With DFT (r2SCAN), we obtain for Tl<sub>2</sub>UO<sub>4</sub> (thallium uranate) [I4/mmm, no. 139] a volume per atom of 18.8 Å^3/atom.
With vdW-DF2, we obtain for KTaP2 [I-42d] a volume per atom of 32.2 Å^3/atom.
Calculations on BaSiBi<sub>2</sub> [P2<sub>1</sub>, no. 4] with DFT (r2SCAN) yield a volume per atom of 34.4 Å^3/atom.
Calculations on Ag4TeS5 [I4/m] with DFT (PBEsol) yield a volume per atom of 18.5 Å^3/atom.
Calculations on intermetallic Co<sub>3</sub>Al<sub>4</sub> [I4/mmm, no. 139] with hybrid DFT (HSE06) yield a volume per atom of 12.8 Å^3/atom.
Calculations on TiCrAlC [P-3m1] with DFT (r2SCAN) yield a volume per atom of 12.5 Å^3/atom.
Calculations on CoPt2Cu [Pmmm] with HISS yield a volume per atom of 13.9 Å^3/atom.
Calculations on hexagonal Y2O2S [P-3m1] with DFT (r2SCAN) yield a volume per atom of 16.4 Å^3/atom.
With MACE-MPA-0 (machine-learned potential), we obtain for intermetallic MnCo<sub>3</sub>Ga<sub>2</sub> [P-3m1, no. 164] (at 3 GPa) a volume per atom of 11.7 Å^3/atom.
Calculations on RuPt4NiSi4 [Amm2] with HSE12s yield a volume per atom of 14.0 Å^3/atom.
Calculations on Cu<sub>4</sub>CoSi<sub>2</sub>S<sub>7</sub> [C2, no. 5] with MACE-MPA-0 (machine-learned potential) (remark: not the ground state) yield a volume per atom of 17.8 Å^3/atom.
With r2SCAN+D3, we obtain for B1 sodium chloride a volume per atom of 21.4 Å^3/atom. As measured, it has a volume of 22.19 Å³/atom (diffraction).
Calculations on Y<sub>2</sub>VO<sub>4</sub>(AsO<sub>4</sub>) [I-4m2, no. 119] with DFT (r2SCAN) yield a volume per atom of 13.2 Å^3/atom.
With DFT (r2SCAN), we obtain for InGaZnO<sub>4</sub> (IGZO) [R3m, no. 160] a volume per atom of 11.7 Å^3/atom.
With DFT (PBEsol), we obtain for Sc3HfO [Pm-3m] a volume per atom of 17.6 Å^3/atom.
Calculations on C<sub>24</sub>Cl<sub>16</sub>N<sub>2</sub> [P2<sub>1</sub>/c, no. 14] with rVV10 yield a volume per atom of 17.3 Å^3/atom.